DFT results

crystal & symmetry & case & theory & remark & result & expt. \\
\hline
intermetallic Ni$_{4}$Pd$_{5}$ & I4/mmm & - & r2SCAN & - & log moment slope with log volume 0.58; hydrostatic bulk modulus 181 GPa & - \\
MnRuRhGa & F-43m & - & r2SCAN & - & elastic constant (C11) 321 GPa; elastic constant (C12) 157 GPa; elastic constant (C44) 140 GPa & - \\
platinum selenide (PtSe) & P4$_{2}$/mmc & holes & r²SCAN+SOC & The undoped crystal's own electrons and holes change the coefficient by 10 μV/K or more up to 10¹⁸ per cm³ at 300 K, up to 10¹⁹ at 600 K and up to 10²⁰ at 900 K, and the second set's often at heavier doping and lower temperature too. Those values hang on the gap, and on giving electrons and holes the same relaxation time. r2SCAN usually makes a gap too narrow. HSE06 gives these bands a gap of 1.07 eV & Seebeck coefficient at 900 K (doping 1e+18 per cm³) 31 μV/K; Seebeck coefficient at 900 K (doping 1e+19 per cm³) 63 μV/K; Seebeck coefficient at 900 K (doping 1e+20 per cm³) 264 μV/K; Seebeck coefficient at 900 K (doping 1e+21 per cm³) 204 μV/K & - \\
cerium tin oxide (Ce$_{2}$SnO) & P4/nmm & - & PBEsol+SOC & - & density of states within about 0.2 eV of the Fermi level 3.679 states/eV per atom; largest spin moment on one atom 0.707 μB; largest orbital moment on one atom, in size 0.718 μB & - \\
SrSi$_{6}$N$_{8}$ & Imm2 & - & r2SCAN & signs depend on the cell's orientation & Pockels coefficient (r23) -1.06 pm/V; Pockels coefficient (r13) -0.48 pm/V; Pockels coefficient (r33) 0.40 pm/V; Pockels coefficient (r42) -0.32 pm/V; Pockels coefficient (r51) 0.16 pm/V & - \\
rhombohedral GeTe & - & - & PBEsol & - & lowest optical phonon at the zone centre (negative if imaginary) 75.66 cm⁻¹ & - \\
TiCu2Al & Fm-3m & -0.8% biaxial strain in the (001) plane & EAM (force field) & without LO-TO splitting & highest zone-center phonon 246 cm⁻¹ & - \\
ScNi5 & Cmmm & - & r2SCAN & - & interband ε2 (3 eV) 17; interband ε2 (5 eV) 9.4 & - \\
intermetallic AuAg$_{2}$In & P-3m1 & neutral gold vacancy (V$_{Au}$), 36-atom supercell & PBEsol & doubtful & density of states within about 0.4 eV of the Fermi level 0.288 states/eV per atom & - \\
nickel rhodium selenide (Ni$_{2}$RhSe$_{6}$) & C2/m & - & r²SCAN+rVV10 & - & mean Bader charge (Ni) 0.48 e; mean Bader charge (Rh) 0.31 e; mean Bader charge (Se) -0.21 e & - \\
L10 CoPt & P4/mmm & - & r2SCAN & - & lattice constant a 2.675 Å; lattice constant c 3.729 Å; density 15.80 g/cm³; mean distance to the nearest neighbour 2.656 Å; shortest distance from Co to its first shell of neighbours 2.656 Å; longest distance from Co to its first shell of neighbours 2.675 Å & a = 2.691, c = 3.684 Å (diffraction); CoPt (phase not stated): density 15.7 g/cm³ (X-ray density) \\
calcium nickel tin arsenide (Ca$_{2}$Ni$_{4}$SnAs$_{3}$) & P-4m2 & - & r2SCAN & - & formation energy -0.6 eV per atom & - \\